DFT results

monoclinic Mg2Cd2HgTe5 (C2, no. 5), neutral point defect V_{Mg}, supercell of 30 atoms by DFT-PBEsol → calculated widest band gap in the vicinity of the Fermi level 0.979 eV, calculated occupied-unoccupied gap 0.000 eV
tetragonal K2Ca2PAs (P4mm, no. 99), neutral point defect H_{i}, supercell of 24 atoms by DD-r²SCANH (remark: doubtful) → calculated widest band gap in the vicinity of the Fermi level 1.252 eV
cotunnite HfO2 (Pnma), Mo substituting for Hf, 1 in 8 by r²SCAN+D3(BJ) → calculated widest band gap in the vicinity of the Fermi level 1.718 eV, calculated occupied-unoccupied gap 1.718 eV [observed: undoped HfO2 (phase not stated): band gap 5.8 eV]
Ag2Te3Mo3O16 (C2), neutral Ag interstitial, 24-atom cell by DFT-PBEsol → calculated widest band gap in the vicinity of the Fermi level 1.185 eV, calculated occupied-unoccupied gap 0.000 eV [observed: undoped Ag2Te3Mo3O16 (C2): band gap 2.85 eV]
Rb2SeCl6 (Fm-3m), neutral Rb interstitial, 36-atom cell by DFT (LDA) (remark: doubtful: a missing or small moment may come from starting with too little spin, or none) → calculated widest band gap in the vicinity of the Fermi level 1.451 eV, calculated occupied-unoccupied gap 0.000 eV
triclinic Sr3Sn12P2Se13 (P1, no. 1), far configuration by DFT-HSE06 → calculated widest band gap in the vicinity of the Fermi level 0.403 eV, calculated occupied-unoccupied gap 0.000 eV
SnPtS2Se2, neutral Sn vacancy in a sheet, 36-atom cell by DFT-HSE06 → calculated widest band gap in the vicinity of the Fermi level 0.987 eV, calculated occupied-unoccupied gap 0.987 eV
orthorhombic strontium gallate (Ama2, no. 40) by DFT-PBEsol → calculated widest band gap in the vicinity of the Fermi level 2.769 eV, calculated occupied-unoccupied gap 2.769 eV [observed: SrGa2O4 (phase not stated): optical gap 4.7 eV (optical absorption)]
wolframite-type scandium niobate (P2/c, no. 13), point defect S_{O} (next to 1 Nb and 2 Sc), site fraction 1/16 by DFT-HSE06 → calculated widest band gap in the vicinity of the Fermi level 3.929 eV, calculated occupied-unoccupied gap 3.929 eV [observed: ScNbO4 (P2/c): optical gap 4.8 eV (from a fit with excitons, not a Tauc plot, at room temperature, by diffuse reflectance, on a powder)]
triclinic HgZnTe2 (P1, no. 1), point defect Al_{Zn} (site 1 of 3), site fraction 1/6 by DFT-HSE06 → calculated widest band gap in the vicinity of the Fermi level 0.702 eV, calculated occupied-unoccupied gap 0.000 eV
NiAs-type barium oxide by HISS → calculated widest band gap in the vicinity of the Fermi level 4.445 eV, calculated occupied-unoccupied gap 4.445 eV [observed: BaO (Fm-3m): band gap 4.2 eV (single crystal)]
trigonal WMo2VTe8 (P3m1, no. 156), neutral point defect Vac_{Te} (site 6 of 8), supercell of 36 atoms by r²SCAN+rVV10 → calculated widest band gap in the vicinity of the Fermi level 0.515 eV, calculated occupied-unoccupied gap 0.515 eV
rhombohedral Ca2LaBiO6 (R-3, no. 148), point defect S_{O}, 2.38% S doping by DFT-HSE06 → calculated widest band gap in the vicinity of the Fermi level 3.404 eV, calculated occupied-unoccupied gap 3.404 eV
stannite Cu2HgSnSe4 (I-42m, no. 121), point defect Zn_{Cu}, site fraction 1/8 by DFT-HSE06 → calculated widest band gap in the vicinity of the Fermi level 0.227 eV, calculated occupied-unoccupied gap 0.000 eV [observed: undoped Cu2HgSnSe4 (stannite, I-42m): band gap 0.17 eV (300 K, direct)]
orthorhombic Sn2GeSiO8 (Imm2, no. 44), neutral point defect O_{i}, supercell of 36 atoms by DFT-HSE06 → calculated widest band gap in the vicinity of the Fermi level 4.054 eV, calculated occupied-unoccupied gap 4.054 eV
orthorhombic La3NbO7 (Cmcm, no. 63) by DFT-HSE06 → calculated widest band gap in the vicinity of the Fermi level 4.463 eV, calculated occupied-unoccupied gap 4.463 eV [observed: La3NbO7 (phase not stated): band gap 3.9 eV (powder)]
monoclinic ZrO2 (P21/c) by HISS → calculated widest band gap in the vicinity of the Fermi level 6.115 eV, calculated occupied-unoccupied gap 6.115 eV [observed: band gap 5.5 eV]
wurtzstannite copper zinc germanium sulfide, point defect Cd_{Cu}, site fraction 1/8 by DFT-HSE06 → calculated widest band gap in the vicinity of the Fermi level 1.418 eV, calculated occupied-unoccupied gap 0.000 eV [observed: undoped Cu2ZnGeS4 (orthorhombic, Pmn21): band gap 2.2 eV]
monoclinic WAlO4 (C2/m, no. 12), point defect Ti_{Al}, site fraction 1/8 by DFT-HSE06 (remark: doubtful: a missing or small moment may come from starting with too little spin, or none) → calculated widest band gap in the vicinity of the Fermi level 1.956 eV, calculated occupied-unoccupied gap 0.000 eV
orthorhombic SnGa2O4 (Ama2, no. 40), point defect Cl_{O} (site 1 of 3), site fraction 1/24 by DFT-HSE06 → calculated widest band gap in the vicinity of the Fermi level 3.608 eV, calculated occupied-unoccupied gap 0.000 eV